Calculated properties

r²SCAN+rVV10 predicts that Br3 Cl1 (P1̄, triclinic) has an electron DOS mass mde of 3.4 m_e, an effective density of states in the conduction band at 300 K of 1.6e+20 cm^-3, a spacing of the two lowest CBs of 0.15 eV, a mh* of 2.3 m_e, an effective hole mass for density of states calculations of 3.5 m_e and a 300 K effective density of valence-band states NV of 1.7e+20 cm^-3.
r²SCAN with hybrid band edges predicts that amorphous B0.8La0.2O1.5 on 4H-SiC (remark: a learned potential made the glass) has a VBO (barrier for holes from 4H-SiC into B₀.₈La₀.₂O₁.₅) of 2.427 eV.
r2SCAN predicts that Ni2 Pd1 Sn1 (Fm3̄m, cubic) has a shortest Ni–Pd distance of 2.61 Å and a shortest Ni–Sn distance of 2.61 Å.
LDA gives zircon-type ZrSiO₄ a V/N of 10.7 A^3/atom. When it is measured, the volume is 10.86 Å³/atom (diffraction).